Simulation summary

diplatinum silicide (Pt<sub>2</sub>Si) [No. 139] by PET-OMAD-S (machine-learned potential) (remark: doubtful) => mean atomic volume 15.2 A^3/atom [experiment: volume 15.49 Å³/atom (diffraction)]
Zr<sub>3</sub>Pd<sub>2</sub>Si<sub>3</sub> [No. 63] by DFT (PBE) => mean atomic volume 17.0 A^3/atom